Crystal; Symmetry; Case; Functional; Volume [Å³ per atom]; experiment
monoclinic Sc₂CsBr₆; C2/m; -; r²SCAN+rVV10; 37; -
orthorhombic GaScYLaC; Pmmm; +1.6% biaxial strain in the (001) plane; r²SCAN; 23; -
tetragonal Y₃GeN; P4/mbm; -; GGA-PBEsol; 20; -
MgIn2SnN4; Pmm2; -; HSE; 14; -
orthorhombic Bi₂AgPd₂; Immm; -; r²SCAN; 21; -
orthorhombic ZnPdSr; Pnma; -; r²SCAN; 22; -
trigonal CrGeO₃; P3̄1m; -; r²SCAN; 12; -
hexagonal vanadium diboride; -; -; r²SCAN+D3; 8; volume = 7.82 Å³/atom (diffraction)
trigonal PbSi₂CGe₂; P3m1; +2% biaxial strain in the (11-20) plane; HISS; 20; -
rhombohedral Sn₃Ni₂Cu₄Sb₃; R32; +1% biaxial strain in the (11-20) plane; HISS; 18; -
monoclinic Sn₈Mg₈Sb₁₅N; C2; -; HSEsol; 32; -
orthorhombic BeSrRb₂H₆; Cmc2₁; -; r²SCAN; 18; -
orthorhombic LiNa₂CsF₄; Cmcm; -; r²SCAN; 15; -
rhombohedral SnZn₂Pb₄Te₇; R3m; -; GGA-PBEsol; 30; -
cubic W₃TiN₄; Pm3̄m; -; r²SCAN; 10; -
trigonal Al₃CuAg₂; P3̄m1; -; PET-OMat-S (machine-learned potential); 16; -
tetragonal scandium niobate; I4₁/amd; -; GGA-PBEsol; 13; -
Rb2WO4; C2/m; -; r²SCAN; 20; volume = 20.38 Å³/atom (diffraction)
hexagonal In₃PtSc₈; P6₃mc; -; r²SCAN; 22; -
cubic InCuAuZr; F4̄3m; -; rev-vdW-DF2; 18; -
orthorhombic PdMgSrGe₂; F222; -; optB86b-vdW; 21; -
LaIr2; Fd-3m; -; GGA-PBE; 19; volume = 18.92 Å³/atom (diffraction)
monoclinic diindium triselenide; Cc; -; r²SCANh; 30; In2Se3 (R-3m): volume = 27.85 Å³/atom (diffraction)
orthorhombic ordered In₀.₅Ga₀.₅Sb; Pna2₁; -; r²SCAN+rVV10; 31; -
rhombohedral CB₄Cl₆O; R3m; -; r²SCAN+D3(BJ); 21; volume = 22.69 Å³/atom (292 K, diffraction)
tetragonal NbBa₂O₄; I4/mmm; -; r²SCAN; 16; -
rhombohedral In₂YNaBr₆; R3; -; GGA-PBEsol; 34; -
hexagonal CdCsCO₃F; P6̄m2; -; PBEsol+D3(BJ); 15; -
Cu2MoCl6; R-3; -; rev-vdW-DF2; 22; -
monoclinic germanium phosphide; -; -; vdW-DF2; 25; volume = 20.75 Å³/atom (90 K, diffraction)
tetragonal TiZn₁₂S₁₃; I4̄; -; HSE; 20; -
Ba3Mn2Ge4O14; C2; -; r²SCAN+U; 14; -